DFT results

r2SCAN run on La2Pd4AlSn [P-3m1] finished: hyperbolic bandwidth = 0.00 eV, average interband dielectric loss factor ε″ over the 800–2500 nm band = 26
r2SCAN run on PtGeSe [Pca21], at 300 K finished: 50% quantile of the κL-weighted phonon frequency distribution for a 100 nm grain size = 70 cm^-1, 90% quantile of the κL-weighted phonon frequency distribution for a 100 nm grain size = 129 cm^-1
r2SCAN run on Mg₂Zn₂S₃Te [Cmmm], in the unit cell of Mg₂Cd₂S₃Te finished: N(E) within ~0.2 eV of EF = 0.120 states/eV per atom
r2SCAN run on Hf₄BiAsP₂ [P6̄m2] finished: electric field gradient (EFG) Vzz at bismuth nuclei = -8.85 ×10²¹ V/m², bismuth electric field gradient (EFG) asymmetry parameter = 0.00, Bi quadrupolar coupling constant CQ (absolute value) = 90.3 MHz, max. NQR freq. (Bi) = 15.0 MHz, electric field gradient (EFG) Vzz at arsenic nuclei = -1.57 ×10²¹ V/m², arsenic electric field gradient (EFG) asymmetry parameter = 0.00
HSE06+SOC run on Zr2TiNi3PdAs4 [Pm] finished: intrinsic conductivity per unit relaxation time (σ/τ) at T = 300 K = 20 ×10¹⁸ per Ω m s, intrinsic conductivity per unit relaxation time (σ/τ) at T = 600 K = 22 ×10¹⁸ per Ω m s, intrinsic conductivity per unit relaxation time (σ/τ) at T = 900 K = 25 ×10¹⁸ per Ω m s
r2SCAN+rVV10 run on P3̄m1 TiSe₂ (0001) on a Fm3̄m BaTe (100) substrate finished: shortest interatomic distance across the interface = 3.39 Å, interfacial dipole = 0.964 eV
PBEsol run on ilmenite-type manganese metagermanate, under biaxial strain of -1.5% in the (0001) plane finished: largest on-site spin moment = 4.260 μ_B, strain energy Es = 5.418 meV per atom, half-trace of the in-plane stress tensor (compression negative) = -5.462 GPa; vs experiment: unstrained MnGeO3 (R-3): ordered moment 4.6 μB (for Mn, 4.2 K, time-of-flight neutron powder diffraction)
r2SCAN run on ScNb3Fe8 [P3m1] finished: mass density = 7.66 g/cm^3, formation energy with respect to competing phases = 9 meV per atom, atomisation energy per atom = 5.11 eV per atom, density of states at the Fermi energy = 0.78 per eV per atom